DFT results

Crystal; Space group; System; expt.; Functional; Remark; Calculated band gap [eV]
Ca4PAsO; I4mm; -; -; GGA-PBEsol; -; 1.16
SmLa3N4; No. 13; -; -; HSE; 4f levels left out; 0.82
Ag6Al; -; (101) film, about 9 Å thick ({771} on the underlying cubic axes), with Au for the outermost Ag; -; HISS; -; 0.00
KSr2USe5; Immm; -; -; HSE; -; 1.45
epsilon-lutetium sulfide; -; -; band gap = 3.2 eV; GW (G0W0 from r2SCAN); -; 4.07
ZnGa6La; No. 123; -; -; HISS; -; 0.00
FrKMnF5; Pmmm; -; -; r2SCAN+rVV10; -; 1.66
PuPa2Cs2Te6; No. 12; -; -; r2SCAN+rVV10; -; 0.00
KAsSe2; Cc; -; -; vdW-DF3-opt2; -; 1.34
Sn3GaZr5; No. 193; -; -; GGA-PBEsol; -; 0.00
Mg30YSrO32; No. 123; -; -; r²SCAN; -; 0.00
AlW2TaC2; No. 194; -; -; HSE; -; 0.00
C10H14Cl2MnN2O2; No. 2; -; -; HSE; -; 3.86
In4AgNi3; No. 123; P4/mmm ordering, 33% unlike pairs; -; AM05; -; 0.00
Mn3OF5; No. 12; -; -; HSE; -; 1.51
Hf2SSeTe2; No. 156; -; -; HSE; doubtful; 0.33
SnZrBa3O6; No. 167; -; -; HSE; -; 2.21
MgCa2Ba2Si2N6; No. 15; -; -; HSE; -; 3.25
Rb2NbCl6; Fm-3m; -; -; HSE; -; 0.00
Pt3Pd4Fe2; No. 12; -; -; r²SCAN; -; 0.00
Co2FeSc3; No. 123; -; -; r²SCAN; -; 0.00
AlSnMg6; No. 123; -; -; MVS; -; 0.00
MoZnSr2O6; No. 87; -; band gap = 2.7 eV (powder, diffuse reflectance); HSE; -; 3.65
AlMn5Ta2B2; No. 127; -; -; r²SCAN; -; 0.00